DFT (PBEsol) run on AgTlSe (space group Pnma), -1.6% biaxial strain in the (010) plane finished: mean atomic volume = 23.1 Å3/atom [measured: unstrained AgTlSe (Pnma): volume 25.11 Å³/atom (diffraction)]